DFT results

compound, symmetry, system, functional, remark, result, experimental value
NiCd21Se22, P-1, -, HSE06 hybrid DFT, -, volume 23.5 Å^3/atom, -
alpha-bismuth ferrite, -, -, HSE06 hybrid DFT, -, calculated direct band gap 3.48 eV; calculated Eg (with SOC) 3.39 eV, -
HfBa3F10, Cmcm, fluorine interstitial, r2SCAN with HSE06 band edges, -, zero-phonon line (ZPL) for electron capture at q = 0 7.31 eV; E_rel (e⁻ capture at q = 0) 1.38 eV; average phonon energy for electron capture in charge state 0 33 meV; lower-bound estimate of the Huang–Rhys parameter S for electron trapping in charge state 0 41.6; classical electron capture barrier for charge state 0 6.36 eV; peak emission energy Eem for electron capture at charge 0 (if radiative) 5.93 eV, -
Pu3SrCs2O12, P-1, -, r2SCAN+U, -, "cesium 5p occupation number per atom 5.9; cesium 5p band centre (filled states only, valence band top at zero) -6.44 eV; plutonium 6d occupation number per atom 1.6; plutonium 6d band centre (filled states only, valence band top at zero) -3.52 eV; plutonium 5f occupation number per atom 4.8; plutonium 5f band centre (filled states only, valence band top at zero) -2.01 eV", -
"amorphous Ge–Te–Se (13 at.% Ge, 36 at.% Te and 51 at.% Se)", -, -, r2SCAN+rVV10, a learned potential made the glass; its conductivities tend to be high, Cahill-Pohl lower limit to the thermal conductivity at room temperature 0.23 W m-1 K-1; high-temperature minimum thermal conductivity (Cahill model) 0.23 W m-1 K-1; longitudinal acoustic (LA) sound velocity vLA 2.08 km/s; S-wave velocity 1.12 km/s, -
MgCl2/WSe2 bilayer, -, -, HSE06 with r2SCAN's spin-orbit shift, -, calculated band gap Eg of WSe2 1.72 eV; calculated band gap Eg of MgCl2 7.44 eV, -
LiAmC2N4, P2_1/m, -, r2SCAN meta-GGA, -, depth of the other spin channel's band edge below the valence band maximum 1.03 eV; absolute difference between majority- and minority-spin CBM energies 2.55 eV, -
K3Ta3O12B2, P-62m, -, r2SCAN meta-GGA, -, max. EO coefficient rij 0.87 pm/V; largest EO figure of merit n³r 6.43 pm/V; max. EO figure of merit n³r/εr (εr parallel to the field) 0.32 pm/V, -
PuThCs2S4, P2/m, -, r2SCAN+rVV10, -, magnetic moment 0.00 μ_B/atom, -
Ir3Mn2Ti, Cmmm, -, r2SCAN meta-GGA, -, Ti local moment 0.05 μB, -
Sn3SrSe4, Pm, holes, HSE06 + spin-orbit coupling, -, maximum S²σ/τ at room temperature for abs(S) ≥ 100 μV/K 3.6 ×10¹⁰ W/(m K² s); maximum S²σ/τ at 600 K for abs(S) ≥ 100 μV/K 7.9 ×10¹⁰ W/(m K² s); maximum S²σ/τ at 900 K for abs(S) ≥ 100 μV/K 24 ×10¹⁰ W/(m K² s), -
Heusler AlRu2Ti, -, -, HSE06 hybrid DFT, -, density of states within about 0.2 eV of the Fermi energy 0.700 states/eV per atom; Fermi velocity averaged over the Fermi surface 4.057 10⁵ m/s, -
CsLiSO3·2H2O, Cm, -, r2SCAN meta-GGA, -, constant-volume specific heat capacity at 298 K 0.684 J g⁻¹ K⁻¹, -
"amorphous zirconium silicon hafnium oxide (Si/(Zr+Si+Hf) = 0.35, Hf/(Zr+Si+Hf) = 0.16)", -, -, r2SCAN+rVV10, a learned potential made the glass, Cahill-Pohl lower limit to the thermal conductivity at room temperature 0.99 W m-1 K-1; high-temperature minimum thermal conductivity (Cahill model) 1.1 W m-1 K-1; longitudinal acoustic (LA) sound velocity vLA 5.23 km/s; S-wave velocity 2.86 km/s, -
Sc2Au2Zn15, R-3m, -, r2SCAN meta-GGA, -, density of states at the Fermi energy including spin-orbit interaction 0.34 per eV per atom, -
ZnMoO4, P2/c, "Rh substituting for Mo, 1 in 4", HSE06 hybrid DFT, -, calculated largest gap near EF 1.813 eV; calculated HOMO-LUMO energy gap ΔEHL 1.813 eV; M_tot per cell 3 μB; highest spin moment of any atom 1.261 μB, "undoped ZnMoO4 (P2/c): band gap 3.17 eV (powder, diffuse reflectance)"
AgYbFr2Cl6, Fm-3m, -, r2SCAN+rVV10, -, hull distance 0.0 meV/atom; density 5.26 g/cm³, -
BiCoTeO6, P-31c, at 300 K, r2SCAN+U, -, phonon frequency at which cumulative κ_lat reaches 50% of the total 70 1/cm; phonon frequency at which cumulative κ_lat reaches 90% of the total 286 1/cm, -
ordered GaSb0.5P0.5, P-4m2, -, r2SCAN+rVV10 and r2SCAN, -, Fröhlich polaron constant α of conduction electrons 0.057; polaron binding energy E_pol (electron) 2.2 meV; polaronic electron mass 0.084 m_0; dimensionless Fröhlich hole–phonon coupling constant 0.100; E_bind of the hole polaron 3.8 meV; polaron mass for holes 0.24 m_0, -
Ni3Ta2Ge, P6_3/mmc, -, r2SCAN meta-GGA, -, imaginary part of the interband dielectric function at 3 eV 17; imaginary part of the interband dielectric function at 5 eV 9.8, -
SnCu2Se2S, Cmc2_1, -, "r2SCAN, harmonic", -, max. phonon freq. (r2SCAN) 289 1/cm; DFT (r2SCAN) frequency of the lowest-lying period-doubling lattice mode (imaginary taken as negative) 39 1/cm; r2SCAN first phonon gap ω_top/ω_bottom (no gap = 1) 1.15; square root of the one-axis MSD of tin atoms at 0 K calculated with the r²SCAN functional 0.0398 Å; centroid of the Sn-projected phonon DOS calculated with r2SCAN 131 1/cm; Sn-sublattice mean force constant at the r2SCAN level 166 N/m, -
ScKGeS4, P2_1/m, -, r2SCAN meta-GGA, -, r²SCAN bandgap excluding SOC 1.95 eV, -
BaCaAsH, P63mc, -, r2SCAN+rVV10, -, volume 27.9 Å^3/atom, -
NaBaPdH3, P63/mmc, holes, HSE06 + spin-orbit coupling, -, 900 K Seebeck coefficient when doped to 1e+18 carriers per cubic centimeter 696 μV K⁻¹; 900 K Seebeck coefficient when doped to 1e+19 carriers per cubic centimeter 498 μV K⁻¹; 900 K Seebeck coefficient when doped to 1e+20 carriers per cubic centimeter 301 μV K⁻¹; 900 K Seebeck coefficient when doped to 1e+21 carriers per cubic centimeter 119 μV K⁻¹, -